Computed values

UVC₂ (space group No. 62), (011) face by r2SCAN → surface energy 2.66 J/m²
rhombohedral Ca3SiO5 (space group R3m), interstitial H by r2SCAN with HSE06 band edges (remark: The perfect crystal gains by a distortion that a defect or a carrier set off in another calculation, so it is probably unstable at 0 K, and these numbers are for the undistorted form) → transition level above valence band (+1/-1) 3.09 eV, transition level below conduction band (+1/-1) 1.73 eV
FeGa₃(001) (P4₂/mnm)/Si(100) (Fd3̄m) interface by r2SCAN+rVV10 → work of separation 2.49 J/m², shortest distance across 2.18 Å, interface dipole -0.63 eV
CsCdTlCl₆ (space group No. 149), (112̄0) face, 10.2-Å-thick slab by HISS → calculated band gap 3.99 eV
BaPdS2 (space group Cmcm), element: S, hole: whole by r2SCAN, with a whole hole → first inflection of the S K edge with a whole hole 2469.2 eV, first peak of the S K edge with a whole hole 2469.9 eV, cross-section at the first peak of the S K edge with a whole hole 0.086 Mb, tallest peak of the S K edge with a whole hole 2474.9 eV
Ti3AuSb5 (space group P63/mcm) by r2SCAN+rVV10 → volume 21.2 Å³ per atom
YMgPt4Al2 (space group R-3m) by r2SCAN → elastic constant (C11) 241 GPa, elastic constant (C12) 124 GPa, elastic constant (C13) 103 GPa, elastic constant (C33) 152 GPa, elastic constant (C44) 54.1 GPa, elastic constant (C14) -13.4 GPa
Ba₃YIrO₆ (space group No. 167) by r2SCAN → vibrational free energy (50 K) 49 meV/atom, vibrational free energy (100 K) 47 meV/atom, vibrational free energy (200 K) 34 meV/atom, vibrational free energy (298 K) 11 meV/atom, vibrational free energy (600 K) -96 meV/atom, vibrational free energy (1000 K) -296 meV/atom
rock-salt CaSe (space group No. 225) by HSE06+D3 → calculated band gap 2.86 eV; vs measured: band gap 3.85 eV
Ti2MnCoPt2Ga2 (space group P-4m2) by r2SCAN → unscreened plasma energy of free electrons 2.78 eV, lowest plasmon 15.19 eV, sunlight absorbed by an opaque piece 50 %, daylight through a 10 nm film 21 %, width of hyperbolic range 0.00 eV, mean interband ε2 from 800 to 2500 nm 20
Ag₂InSbSe₄ (space group No. 40) by vdW-DF2 (remark: doubtful: it includes the strain energy of another functional's geometry) → formation energy -0.19 eV per atom
RbBePO₄ (space group No. 33) by r2SCAN → electron density of states mass 0.52 m_e, effective density of conduction states at 300 K 9.5e+18 per cm³, distance to the next conduction band 1.35 eV, hole mass 4.0 m_e, hole density of states mass 5.2 m_e, effective density of valence states at 300 K 3e+20 per cm³
Hf₅TiIn₂ (space group No. 139) by r2SCAN → mean Bader basin volume (Hf) 21.3 Å³, mean Bader basin volume (Ti) 14.1 Å³, mean Bader basin volume (In) 25.5 Å³
Ca3Ni3Al (space group Cmcm) by r2SCAN → reflectance (450 nm) 53 %, reflectance (550 nm) 52 %, reflectance (633 nm) 55 %, reflectance (650 nm) 56 %
VSi (space group No. 62) by r2SCAN → volume 13.2 Å³ per atom
Tb3CuSnS7 (space group P63), antisite copper on the terbium sublattice by HSE06 (remark: further charges may be stable; 4f levels left out) → transition level above valence band (0/-1) 0.38 eV, transition level below conduction band (0/-1) 2.18 eV, transition level above valence band (-1/-2) 1.13 eV, transition level below conduction band (-1/-2) 1.43 eV, transition level above valence band (-2/-4) 2.44 eV, transition level below conduction band (-2/-4) 0.13 eV